Simulation summary

According to PBEsol+Gutzwiller, rhombohedral LaNiO3 (R-3c) has a mass enhancement in the Gutzwiller approximation of 1.22, a T-linear electronic heat capacity coefficient per formula unit within the Gutzwiller approximation (GA) of 5.2 mJ/(mol K²) and a Gutzwiller rms local moment √⟨m_z²⟩ at the most magnetic site of 1.22 Bohr magnetons. Measurements on LaNiO3 (R-3c) find a Sommerfeld coefficient of 11.7 mJ/(mol K²) (on a single crystal). At the a learned potential, harmonic, at constant volume, on a structure that the potential relaxed and DFT didn't level, hexagonal Ni6Ge2Si (P-62m) shows a lattice specific heat C_v at 298 K (harmonic phonons, ML potential) of 203.4 J/(mol K). At the PBEsol, harmonic level, rhombohedral NaAgBi2S4 (R-3m) shows a S_vib (298 K, PBEsol) of 312.8 J/(mol K), a PBEsol frequency of the softest cell-doubling mode (negative values denote imaginary modes) of 18 cm-1, an ω_max(Γ) (PBEsol, no NAC) of 254 cm-1, a mean vibrational frequency calculated with the PBEsol functional of 137 cm-1, a phonon zero-point energy (ZPE) with the PBEsol functional of 25.5 meV atom⁻¹ and a ratio of upper to lower edge frequency of the lowest phonon band gap (PBEsol, 1 if no gap) of 1. At the PBEsol, harmonic level, tetragonal thorium nitride chloride (ThNCl) (P4/nmm) (element: Th) shows a ratio of upper to lower edge frequency of the lowest phonon band gap (PBEsol, 1 if no gap) of 1.58, a phonon zero-point energy (ZPE) with the PBEsol functional of 47.3 meV atom⁻¹, a S_vib (298 K, PBEsol) of 84.6 J/(mol K), a PBEsol harmonic phonon heat capacity C_V at 298 K of 63.9 J/(mol K), an average Th vibrational frequency (PBEsol) of 125 cm-1 and a PBEsol rms displacement of Th along one axis at 298 K of 0.065 Å. According to DFT (PBEsol), baddeleyite (zirconia) (ZrO2) has a frequency of the lowest Γ-point optical mode (negative values denote imaginary frequencies) of 106.1 cm-1, a linear CTE α_avg (300 K) of 5.616 ppm/K, a Grüneisen constant γ at room temperature of 1.068, a Cp (300 K) of 56.91 J/(mol K) and an entropy S at T = 298.15 K of 50.25 J/(mol K). Measurements on ZrO2 (P21/c) find a linear thermal expansion coefficient of 8 10⁻⁶/K (monoclinic (baddeleyite), 293 to 1353 K), a heat capacity of 56.1 J/(mol K) (baddeleyite, 298 K) and a standard entropy of 50.36 J/(mol K) (α, 298 K). At the PET-OMAD-S (machine-learned potential) level, KLiTe (P4/nmm) shows a frequency of the lowest Γ-point optical mode (negative values denote imaginary frequencies) of 66.65 cm-1, a linear CTE α_avg (300 K) of 34.63 ppm/K, a CTE perpendicular to c at room temperature of 21.62 ppm/K, a linear expansion coefficient α_∥c at room temperature of 60.66 ppm/K, a Grüneisen constant γ at room temperature of 1.519 and a Cp (300 K) of 73.89 J/(mol K). At the DFT (PBEsol) level, trigonal Sc3RhAu2 (P-3m1) shows a linear CTE α_avg (300 K) of 10.73 ppm/K, a Grüneisen constant γ at room temperature of 1.803, a Cp (300 K) of 148.68 J/(mol K) and an entropy S at T = 298.15 K of 250.26 J/(mol K). According to r²SCAN+rVV10, harmonic, at constant volume, GeIrSe (P21/c) (element: Ge) has a constant-volume heat capacity at 298 K (r2SCAN, harmonic approximation) of 69.3 J/(mol K). According to PBEsol, quasi-harmonic to first order, at constant pressure, with the electrons' part, if any, orthorhombic BaB2C4 (Ama2) has a PBEsol specific heat at constant pressure at room temperature of 84.7 J/(mol K). At the PBEsol, quasi-harmonic to first order, at constant pressure, with the electrons' part, if any level, hexagonal vanadium disilicide (VSi2) shows a PBEsol specific heat at constant pressure at room temperature of 64.2 J/(mol K). When VSi2 (P6422) is measured, the heat capacity is 15.379 cal/(mol K) (298 K). At the PET-OMAD-S (machine-learned potential) level, tetragonal Zn2SO (P-4m2) shows a linear CTE α_avg (300 K) of 5.410 ppm/K, a Grüneisen constant γ at room temperature of 0.689, a Cp (300 K) of 86.72 J/(mol K) and an entropy S at T = 298.15 K of 106.00 J/(mol K). At the PET-OMAD-S (machine-learned potential) level, body-centered cubic niobium (Nb) shows a linear CTE α_avg (300 K) of 8.298 ppm/K, a Grüneisen constant γ at room temperature of 1.615, a Cp (300 K) of 24.30 J/(mol K) and an entropy S at T = 298.15 K of 37.40 J/(mol K). As measured, it has a linear thermal expansion coefficient of 7.1 10⁻⁶/K (bcc, 291 to 373 K), a Grüneisen parameter of 1.59 (298 K, ultrasonic bulk modulus with handbook expansion and heat capacity), a heat capacity of 25.3 J/(mol K) (bcc, 298 K) and a standard entropy of 36.4 J/(mol K) (298.15 K, evaluated compilation). According to DFT (PBEsol), B1 potassium bromide (KBr) (pressurized to 6 GPa) has a Cp (300 K) of 48.78 J/(mol K) and an entropy S at T = 298.15 K of 81.32 J/(mol K). Experiment gives KBr (Fm-3m) at ambient pressure a heat capacity of 53.6 J/(mol K) (298 K). Experiment gives KBr (cubic, Fm-3m) at ambient pressure a standard entropy of 95.9 J/(mol K) (298 K). According to DFT (PBEsol), cubic lithium sulfide (Li2S) has a linear CTE α_avg (300 K) of 21.61 ppm/K, a Grüneisen constant γ at room temperature of 1.208, a Cp (300 K) of 63.78 J/(mol K) and an entropy S at T = 298.15 K of 58.83 J/(mol K). In the lab, it shows a standard entropy of 62.76 J/(mol K) (C1, 298.15 K). According to DFT (PBEsol), rhombohedral aluminum carbide (Al4C3) has a frequency of the lowest Γ-point optical mode (negative values denote imaginary frequencies) of 167.8 cm-1, a linear CTE α_avg (300 K) of 5.764 ppm/K, a CTE perpendicular to c at room temperature of 5.289 ppm/K, a linear expansion coefficient α_∥c at room temperature of 6.713 ppm/K, a Grüneisen constant γ at room temperature of 1.191 and a Cp (300 K) of 117.04 J/(mol K). When it is measured, the heat capacity is 116.1 J/(mol K) (298.15 K). According to DFT (PBEsol), tetragonal ScAl2In (P4/mmm) has a linear CTE α_avg (300 K) of 14.54 ppm/K, a Grüneisen constant γ at room temperature of 1.742, a Cp (300 K) of 95.36 J/(mol K) and an entropy S at T = 298.15 K of 118.12 J/(mol K). According to a learned potential, quasi-harmonic to first order, at constant pressure, on a structure that the potential relaxed and DFT didn't, hexagonal Ti5Si3C (P6_3/mcm) has a constant-pressure heat capacity at room temperature from a machine-learning potential of 189.0 J/(mol K). At the PET-OMAD-S (machine-learned potential) level, magnesium metagermanate ilmenite (MgGeO3) (pressurized to 4 GPa) shows a frequency of the lowest Γ-point optical mode (negative values denote imaginary frequencies) of 199.1 cm-1, a linear CTE α_avg (300 K) of 6.811 ppm/K, a Grüneisen constant γ at room temperature of 1.258, a Cp (300 K) of 89.20 J/(mol K) and an entropy S at T = 298.15 K of 69.75 J/(mol K). Measurements on MgGeO3 (R-3) at ambient pressure find a linear thermal expansion coefficient of 7.77 10⁻⁶/K (333 K, X-ray powder diffraction). Measurements on MgGeO3 (phase not stated) at ambient pressure find a standard entropy of 70.5 J/(mol K) (298 K). At the PET-MAD, harmonic (on a structure that the potential relaxed and DFT didn't) level, monoclinic YBrCl4 (P2_1) (element: Br) shows an upper-to-lower edge frequency ratio of the lowest phonon band gap (machine-learning potential, 1 if no gap) of 1, an E_ZP (ML potential) of 29.1 meV atom⁻¹, a harmonic lattice entropy at 298 K from ML force field phonons of 223.8 J/(mol K), a lattice specific heat C_v at 298 K (harmonic phonons, ML potential) of 141.0 J/(mol K) and a bromine phonon band centre from a machine-learned interatomic potential of 94 cm-1. At the DFT (PBEsol) level, TlSe-type TlInTe2 (I4/mcm) shows a frequency of the lowest Γ-point optical mode (negative values denote imaginary frequencies) of 25.57 cm-1, a linear CTE α_avg (300 K) of 28.13 ppm/K, a CTE perpendicular to c at room temperature of 34.36 ppm/K, a linear expansion coefficient α_∥c at room temperature of 15.67 ppm/K, a Grüneisen constant γ at room temperature of 1.718 and a Cp (300 K) of 102.40 J/(mol K). According to PET-OMAD-S (machine-learned potential), rhombohedral ordered Mg0.5Zn0.5O (R3m) has a frequency of the lowest Γ-point optical mode (negative values denote imaginary frequencies) of 115.4 cm-1, a linear CTE α_avg (300 K) of 4.719 ppm/K, a Grüneisen constant γ at room temperature of 0.677, a Cp (300 K) of 38.68 J/(mol K) and an entropy S at T = 298.15 K of 37.50 J/(mol K). According to DFT-LDA, hcp sodium (Na) (remark: doubtful) has a linear CTE α_avg (300 K) of 51.29 ppm/K, a Grüneisen constant γ at room temperature of 1.132 and a Cp (300 K) of 26.11 J/(mol K). When Na (bcc, Im-3m) is measured, the Grüneisen parameter is 1.2 and the heat capacity is 6.74 cal/(mol K) (293 K). When Na (phase not stated) is measured, the linear thermal expansion coefficient is 71 10⁻⁶/K (273 to 373 K, mean linear). According to PBEsol, harmonic, hexagonal beryllium sulfide (BeS) (P6_3mc) has a ratio of upper to lower edge frequency of the lowest phonon band gap (PBEsol, 1 if no gap) of 1.41, a phonon zero-point energy (ZPE) with the PBEsol functional of 75.5 meV atom⁻¹ and a S_vib (298 K, PBEsol) of 30.2 J/(mol K). Experimentally, BeS (F-43m) has a standard entropy of 34 J/(mol K) (298 K). At the PET-OMAD-S (machine-learned potential) level, zincite (zinc oxide) (ZnO) shows a frequency of the lowest Γ-point optical mode (negative values denote imaginary frequencies) of 86.12 cm-1, a linear CTE α_avg (300 K) of 4.117 ppm/K, a Grüneisen constant γ at room temperature of 0.618, a Cp (300 K) of 40.56 J/(mol K) and an entropy S at T = 298.15 K of 45.86 J/(mol K). When it is measured, the linear thermal expansion coefficient is 4 10⁻⁶/K (zincite), the Grüneisen parameter is 0.81, the heat capacity is 40.25 J/(mol K) (zincite, 298 K) and the standard entropy is 44 J/(mol K) (hexagonal). According to a learned potential, quasi-harmonic to first order, at constant pressure, on a structure that the potential relaxed and DFT didn't, Co3RuAs12 (R-3) has a constant-pressure heat capacity at room temperature from a machine-learning potential of 368 J/(mol K). At the PBEsol, harmonic level, tetragonal KMgAlP2 (I-4m2) (element: K) shows a ratio of upper to lower edge frequency of the lowest phonon band gap (PBEsol, 1 if no gap) of 1, a phonon zero-point energy (ZPE) with the PBEsol functional of 41.3 meV atom⁻¹, a S_vib (298 K, PBEsol) of 145.0 J/(mol K), an average K vibrational frequency (PBEsol) of 83 cm-1, a PBEsol average force constant of potassium of 17 N/m and a PBEsol rms displacement of K along one axis at 0 K of 0.0742 Å. According to DFT (PBEsol), 4H-zinc sulfide (ZnS) has a frequency of the lowest Γ-point optical mode (negative values denote imaginary frequencies) of 56.81 cm-1, a linear CTE α_avg (300 K) of 6.465 ppm/K, a CTE perpendicular to c at room temperature of 6.638 ppm/K, a linear expansion coefficient α_∥c at room temperature of 6.117 ppm/K, a Grüneisen constant γ at room temperature of 0.788 and a Cp (300 K) of 45.18 J/(mol K). As measured, ZnS (hexagonal, P63mc) has a linear thermal expansion coefficient of 6.5 10⁻⁶/K (in the basal plane). As measured, ZnS (phase not stated) has a linear thermal expansion coefficient of 6.6 10⁻⁶/K (Kodak Irtran 2) and a heat capacity of 45.2 J/(mol K) (298 K). As measured, ZnS (wurtzite, P63mc) has a linear thermal expansion coefficient of 4.4 10⁻⁶/K (along c, 298 K). As measured, ZnS (zincblende, F-43m) has a Grüneisen parameter of -0.14 (low-temperature limit, from thermal expansion). According to PET-OMAD-S (machine-learned potential), sudburyite (palladium antimonide) (PdSb) (P6_3/mmc) has a frequency of the lowest Γ-point optical mode (negative values denote imaginary frequencies) of 89.35 cm-1, a linear CTE α_avg (300 K) of 12.38 ppm/K, a CTE perpendicular to c at room temperature of 8.424 ppm/K, a linear expansion coefficient α_∥c at room temperature of 20.30 ppm/K, a Grüneisen constant γ at room temperature of 2.084 and a Cp (300 K) of 49.58 J/(mol K). At the a learned potential, quasi-harmonic to first order, at constant pressure, on a structure that the potential relaxed and DFT didn't level, NZP-type rubidium zirconium phosphate (RbZr2(PO4)3) shows a constant-pressure heat capacity at room temperature from a machine-learning potential of 299 J/(mol K). At the PBEsol, harmonic, at constant volume level, LiSnF3 (P63mc) shows a PBEsol harmonic phonon heat capacity C_V at 298 K of 110.0 J/(mol K). At the DFT (PBEsol) level, cubic carbon (C) (Fd-3m) (pressurized to 4 GPa) shows a linear CTE α_avg (300 K) of 0.968 ppm/K, a Grüneisen constant γ at room temperature of 0.732, a Cp (300 K) of 6.210 J/(mol K) and an entropy S at T = 298.15 K of 2.362 J/(mol K). As measured, C (Fd-3m) at ambient pressure has a standard entropy of 2.38 J/(mol K) (298.15 K, evaluated compilation). As measured, C (diamond, Fd-3m) at ambient pressure has a linear thermal expansion coefficient of 1 10⁻⁶/K (300 K, type IIa), a Grüneisen parameter of 1.1 (derived from expansion, compressibility and heat capacity) and a heat capacity of 6.113 J/(mol K) (298 K). At the a learned potential, harmonic, on a structure that the potential relaxed and DFT didn't level, SrMg2Sn2 (I4/mmm) (element: Sr) shows an upper-to-lower edge frequency ratio of the lowest phonon band gap (machine-learning potential, 1 if no gap) of 1.1, an E_ZP (ML potential) of 25.6 meV atom⁻¹, a harmonic lattice entropy at 298 K from ML force field phonons of 198.0 J/(mol K), a strontium phonon band centre from a machine-learned interatomic potential of 80 cm-1 and a one-dimensional root-mean-square displacement of strontium at 298 K (MLIP) of 0.125 Å.